First-principles data

r2SCAN run on Cu3 Ge5 K2 O14 (space group P-1, no. 2) finished: calculated largest eigenvalue gap in the neighborhood of the Fermi level = 1.308 eV, calculated highest occupied to lowest unoccupied eigenvalue gap = 1.308 eV
HSE06 run on α-silver gallate finished: calculated largest eigenvalue gap in the neighborhood of the Fermi level = 2.026 eV, calculated highest occupied to lowest unoccupied eigenvalue gap = 2.026 eV; vs measured: band gap 2.4 eV (α)
DD-RSH-CAM run on ordered CdSe0.2Te0.8 (space group I-4m2, no. 119), Se(Te)⁰ (site 2 of 2), supercell of 30 atoms finished: calculated largest eigenvalue gap in the neighborhood of the Fermi level = 1.440 eV, calculated highest occupied to lowest unoccupied eigenvalue gap = 1.440 eV; vs measured: undoped CdSe0.2Te0.8 (alloy, F-43m): band gap 1.43 eV (photoluminescence)
HSE06 run on ordered ZnS0.2Te0.8 (space group Cm, no. 8), P(Te) (site 2 of 2), 1 in every 12 substituted finished: calculated largest eigenvalue gap in the neighborhood of the Fermi level = 1.711 eV, calculated highest occupied to lowest unoccupied eigenvalue gap = 0.000 eV
LDA+U run on α-uranium tetrafluoride oxide, Cl(F) (site 3 of 3), 1 in every 24 substituted finished: calculated largest eigenvalue gap in the neighborhood of the Fermi level = 2.735 eV, calculated highest occupied to lowest unoccupied eigenvalue gap = 2.735 eV
DD-r2SCANH run on Cu2CrGaO4 (space group C2/m), Ni substituting for Cu, 1 in 8 (remark: doubtful) finished: calculated largest eigenvalue gap in the neighborhood of the Fermi level = 1.782 eV; vs measured: CuGa0.5Cr0.5O2 (alloy, rhombohedral delafossite, R-3m): optical gap 3.2 eV (film, 10 K, UV-Vis transmittance)
DD-RSH-CAM run on Bi1 Gd3 O7 (space group Cmcm, no. 63) finished: calculated largest eigenvalue gap in the neighborhood of the Fermi level = 3.306 eV, calculated highest occupied to lowest unoccupied eigenvalue gap = 3.306 eV, max. atomic spin moment ms = 6.999 μ_B
r2SCAN run on Al1 Ga1 N3 Sc1 (space group P6_3mc, no. 186) finished: calculated largest eigenvalue gap in the neighborhood of the Fermi level = 3.453 eV, calculated highest occupied to lowest unoccupied eigenvalue gap = 3.453 eV
DSH run on Ba1 Cs2 S4 Th1 (space group P2/m, no. 10) finished: calculated largest eigenvalue gap in the neighborhood of the Fermi level = 3.840 eV, calculated highest occupied to lowest unoccupied eigenvalue gap = 3.840 eV
r2SCAN0 run on ordered In0.75Ga0.25As0.875Sb0.125 (space group Cm, no. 8) finished: calculated largest eigenvalue gap in the neighborhood of the Fermi level = 0.568 eV, calculated highest occupied to lowest unoccupied eigenvalue gap = 0.568 eV
HSE06 run on Be1 Cd1 S4 Zn2 (space group R3m, no. 160) finished: calculated largest eigenvalue gap in the neighborhood of the Fermi level = 2.873 eV, calculated highest occupied to lowest unoccupied eigenvalue gap = 2.873 eV
HSE06 run on Ga2Al3N4P (space group I-4m2) finished: calculated largest eigenvalue gap in the neighborhood of the Fermi level = 0.788 eV, calculated highest occupied to lowest unoccupied eigenvalue gap = 0.788 eV
HSE06 run on B1 Cu1 S2 (space group I-42d, no. 122), Pb(Cu), Pb doping level: 10% finished: calculated largest eigenvalue gap in the neighborhood of the Fermi level = 1.913 eV, calculated highest occupied to lowest unoccupied eigenvalue gap = 0.000 eV; vs measured: undoped B1 Cu1 S2 (I-42d): band gap 3.61 eV (powder, UV-Vis diffuse reflectance)
LDA run on ordered Mg0.5Zn0.5O (space group P-42_1m, no. 113), Mg(Zn)⁰ (site 1 of 2), supercell of 32 atoms finished: calculated largest eigenvalue gap in the neighborhood of the Fermi level = 1.795 eV, calculated highest occupied to lowest unoccupied eigenvalue gap = 1.795 eV; vs measured: Mg0.5Zn0.5O (alloy): band gap 4.5 eV (film)
TASK run on ordered ZnS0.625Se0.375 (space group Pmm2, no. 25), Se(S)⁰ (site 3 of 3), supercell of 32 atoms finished: calculated largest eigenvalue gap in the neighborhood of the Fermi level = 3.055 eV, calculated highest occupied to lowest unoccupied eigenvalue gap = 3.055 eV
HSE06 run on Ag2O3 (space group Fdd2), In substituting for Ag, 8.33% In finished: calculated largest eigenvalue gap in the neighborhood of the Fermi level = 1.761 eV, calculated highest occupied to lowest unoccupied eigenvalue gap = 1.761 eV
RS-DDH run on MgO2 (magnesium dioxide) (space group Pa-3, no. 205), Be(Mg), 1 in every 16 substituted finished: calculated largest eigenvalue gap in the neighborhood of the Fermi level = 8.379 eV, calculated highest occupied to lowest unoccupied eigenvalue gap = 8.379 eV; vs measured: MgO2 (Pa-3): optical gap 4.41 eV (nanostructure, UV-Vis absorption)
MVS run on 2H-CuAlO2 (space group P63/mmc), As substituting for Al, 1 in 8 finished: calculated largest eigenvalue gap in the neighborhood of the Fermi level = 1.350 eV, calculated highest occupied to lowest unoccupied eigenvalue gap = 1.350 eV
DD-r2SCANH run on Ca4PBr5 (space group C2/m), Sb substituting for P, 1 in 4 finished: calculated largest eigenvalue gap in the neighborhood of the Fermi level = 3.825 eV, calculated highest occupied to lowest unoccupied eigenvalue gap = 3.825 eV
HSE06 run on Al1 In6 N7 (space group R3m, no. 160) finished: calculated largest eigenvalue gap in the neighborhood of the Fermi level = 0.833 eV, calculated highest occupied to lowest unoccupied eigenvalue gap = 0.833 eV
PBEsol run on BaGa2O4 (barium gallate) (space group Cc, no. 9), Al(Ga) (site 1 of 2), 1 in every 8 substituted finished: calculated largest eigenvalue gap in the neighborhood of the Fermi level = 3.068 eV, calculated highest occupied to lowest unoccupied eigenvalue gap = 3.068 eV
evGW0@r2SCAN run on Br2 I2 Nb1 (space group Immm, no. 71) finished: calculated largest eigenvalue gap in the neighborhood of the Fermi level = 1.881 eV, calculated highest occupied to lowest unoccupied eigenvalue gap = 1.881 eV
r2SCAN run on In1 Sb1 Se3, Hg(In) in a sheet, 1 in every 4 substituted finished: calculated largest eigenvalue gap in the neighborhood of the Fermi level = 0.625 eV, calculated highest occupied to lowest unoccupied eigenvalue gap = 0.000 eV
DD-RSH-CAM run on SiO2 (silicon(IV) oxide) (space group C2, no. 5), Sb(Si) (site 4 of 4), Sb doping level: 25% (remark: doubtful) finished: calculated largest eigenvalue gap in the neighborhood of the Fermi level = 5.258 eV; vs measured: undoped SiO2 (amorphous, fused silica): band gap 9.0 eV (298 K)
r2SCAN+rVV10 run on ordered Cs1.5Rb0.5S (space group P-4m2, no. 115), O(S), 1 in every 16 substituted finished: calculated largest eigenvalue gap in the neighborhood of the Fermi level = 1.718 eV, calculated highest occupied to lowest unoccupied eigenvalue gap = 1.718 eV
HSE06 run on Al2 Ga5 P7 (space group Cm, no. 8), P(Al)⁰ (site 1 of 2), supercell of 42 atoms finished: calculated largest eigenvalue gap in the neighborhood of the Fermi level = 1.128 eV, calculated highest occupied to lowest unoccupied eigenvalue gap = 0.682 eV
optPBE-vdW run on Cu2ZnSiS4 (CZSiS) (space group Pc, no. 7), Sb(Si), 1 in every 4 substituted finished: calculated largest eigenvalue gap in the neighborhood of the Fermi level = 1.201 eV, calculated highest occupied to lowest unoccupied eigenvalue gap = 0.000 eV; vs measured: undoped Cu2ZnSiS4 (orthorhombic wurtz-stannite, Pmn21): optical gap 3.25 eV (optical band edge)
HSE06 run on Al5 Cd1 Ga5 O16 (space group Cm, no. 8), Zn(Ga) (site 3 of 4), 1 in every 5 substituted finished: calculated largest eigenvalue gap in the neighborhood of the Fermi level = 3.633 eV, calculated highest occupied to lowest unoccupied eigenvalue gap = 0.042 eV, total magnetic moment per cell = 1 μ_B, max. atomic spin moment ms = 0.324 μ_B
PBE0 run on B2 Cs1 O6 Ta1 (space group Pmn2_1, no. 31), Ga(B), Ga doping level: 25% finished: calculated largest eigenvalue gap in the neighborhood of the Fermi level = 5.559 eV, calculated highest occupied to lowest unoccupied eigenvalue gap = 5.559 eV
r2SCAN run on ordered Si0.5Ge2.5N4 (space group Pm, no. 6), Si(Ge)⁰ (site 2 of 5), supercell of 28 atoms finished: calculated largest eigenvalue gap in the neighborhood of the Fermi level = 3.043 eV, calculated highest occupied to lowest unoccupied eigenvalue gap = 3.043 eV
r2SCAN run on As2 Cu1 Mg2 O8 (space group P-1, no. 2), He(i)⁰, supercell of 26 atoms finished: calculated largest eigenvalue gap in the neighborhood of the Fermi level = 1.763 eV, calculated highest occupied to lowest unoccupied eigenvalue gap = 1.763 eV
r2SCAN+rVV10 run on Co3C2Se2O10 (space group C2/m), Ir substituting for Co (site 1 of 2), 1 in 6 finished: calculated largest eigenvalue gap in the neighborhood of the Fermi level = 1.012 eV, calculated highest occupied to lowest unoccupied eigenvalue gap = 0.000 eV